rock-salt PbTe (Fm-3m) by PET-OMAD-S (machine-learned potential) → linear CTE α_avg (300 K) 24.94 ×10⁻⁶ K⁻¹, average Grüneisen parameter at 300 K 2.481, Cp at 300 K 52.14 J/(mol K), entropy S at T = 298.15 K 111.06 J/(mol K); vs experiment: linear thermal expansion coefficient 19.8 10⁻⁶/K (300 K), Grüneisen parameter 2 (approximate value), heat capacity 12.08 cal/(mol K) (298 K), standard entropy 110 J/(mol K) (298 K)
sodium lithium antimonide (NaLi5Sb2) (P3m1) by PET-OMAD-S (machine-learned potential) → linear CTE α_avg (300 K) 24.89 ×10⁻⁶ K⁻¹, basal-plane linear expansion coefficient α⊥ at 300 K 23.54 ×10⁻⁶ K⁻¹, c-axis coefficient of thermal expansion (CTE) at 300 K 27.58 ×10⁻⁶ K⁻¹, average Grüneisen parameter at 300 K 1.067, Cp at 300 K 184.24 J/(mol K), entropy S at T = 298.15 K 239.84 J/(mol K)
B2 AgSc (Pm-3m) by DFT (PBEsol) → linear CTE α_avg (300 K) 13.85 ×10⁻⁶ K⁻¹, average Grüneisen parameter at 300 K 1.803, Cp at 300 K 50.46 J/(mol K), entropy S at T = 298.15 K 83.26 J/(mol K)
Ag (Fm-3m) by DFT (PBEsol) → linear CTE α_avg (300 K) 16.81 ×10⁻⁶ K⁻¹, average Grüneisen parameter at 300 K 2.447, Cp at 300 K 25.32 J/(mol K), entropy S at T = 298.15 K 41.26 J/(mol K); vs experiment: linear thermal expansion coefficient 18.9 10⁻⁶/K (fcc), Grüneisen parameter 2.38 (fcc, 293 K), heat capacity 25.2 J/(mol K) (fcc, 293 K), standard entropy 10.2 cal/(mol K) (298 K, heat capacity integration)
cubic CNb, pressurized to 7.5 GPa by DFT (PBEsol) → linear CTE α_avg (300 K) 4.863 ×10⁻⁶ K⁻¹, average Grüneisen parameter at 300 K 1.830, Cp at 300 K 36.76 J/(mol K), entropy S at T = 298.15 K 33.64 J/(mol K); vs experiment: CNb (Fm-3m): linear thermal expansion coefficient 7.21 10⁻⁶/K (as a mean over that range, from 296 to 1,273 K, by optical dilatometry, on a dense, pure sample); CNb (Fm-3m) at ambient pressure: standard entropy 35.1 J/(mol K) (298 K); CNb (NaCl type, Fm-3m) at ambient pressure: heat capacity 37.35 J/(mol K) (ceramic, 293 K)
indium phosphide (InP), pressurized to 4 GPa by PET-OMAD-S (machine-learned potential) → linear CTE α_avg (300 K) 1.361 ×10⁻⁶ K⁻¹, average Grüneisen parameter at 300 K 0.223, Cp at 300 K 44.58 J/(mol K), entropy S at T = 298.15 K 63.40 J/(mol K); vs experiment: InP (F-43m) at ambient pressure: linear thermal expansion coefficient 4.5 10⁻⁶/K (300 K), Grüneisen parameter 0.6 (high-temperature value, thermal expansion), standard entropy 59.8 J/(mol K) (298 K); InP (cubic, F-43m) at ambient pressure: heat capacity 44.6 J/(mol K) (273 K)
B1 OSr, pressurized to 6 GPa by PET-OMAD-S (machine-learned potential) → linear CTE α_avg (300 K) 8.035 ×10⁻⁶ K⁻¹, average Grüneisen parameter at 300 K 1.246, Cp at 300 K 44.82 J/(mol K), entropy S at T = 298.15 K 52.76 J/(mol K); vs experiment: OSr (Fm-3m) at ambient pressure: heat capacity 45 J/(mol K) (298 K), standard entropy 54.4 J/(mol K) (298 K); OSr (NaCl structure, Fm-3m) at ambient pressure: Grüneisen parameter 1.68 (thermodynamic); OSr (cubic, Fm-3m) at ambient pressure: linear thermal expansion coefficient 13.95 10⁻⁶/K (298 to 1473 K)
InN (F-43m) by DFT (PBEsol) → linear CTE α_avg (300 K) 3.863 ×10⁻⁶ K⁻¹, average Grüneisen parameter at 300 K 0.746, Cp at 300 K 39.32 J/(mol K), entropy S at T = 298.15 K 45.86 J/(mol K); vs experiment: InN (P63mc): heat capacity 41.7 J/(mol K) (298 K), standard entropy 10.4 cal/(mol K) (298.15 K); InN (wurtzite, P63mc): linear thermal expansion coefficient 3.8 10⁻⁶/K (298 K)
yttrium lead sulfide (YPb3S4) (Pm-3m) by DFT (PBEsol) → linear CTE α_avg (300 K) 19.48 ×10⁻⁶ K⁻¹, average Grüneisen parameter at 300 K 2.321, Cp at 300 K 203.12 J/(mol K), entropy S at T = 298.15 K 344.00 J/(mol K)
calcium germanide (Ca2Ge) (Fm-3m) by PET-OMAD-S (machine-learned potential) → linear CTE α_avg (300 K) 19.31 ×10⁻⁶ K⁻¹, average Grüneisen parameter at 300 K 1.597, Cp at 300 K 73.89 J/(mol K), entropy S at T = 298.15 K 110.49 J/(mol K)
AlBN2 (Cm) by PET-OMAD-S (machine-learned potential) → linear CTE α_avg (300 K) 3.601 ×10⁻⁶ K⁻¹, average Grüneisen parameter at 300 K 1.032, Cp at 300 K 52.36 J/(mol K), entropy S at T = 298.15 K 31.212 J/(mol K)
strontium calcium zinc nitride (SrCaZnN2) (Cmcm) by DFT (PBEsol) → linear CTE α_avg (300 K) 11.99 ×10⁻⁶ K⁻¹, average Grüneisen parameter at 300 K 1.339, Cp at 300 K 108.05 J/(mol K), entropy S at T = 298.15 K 131.65 J/(mol K)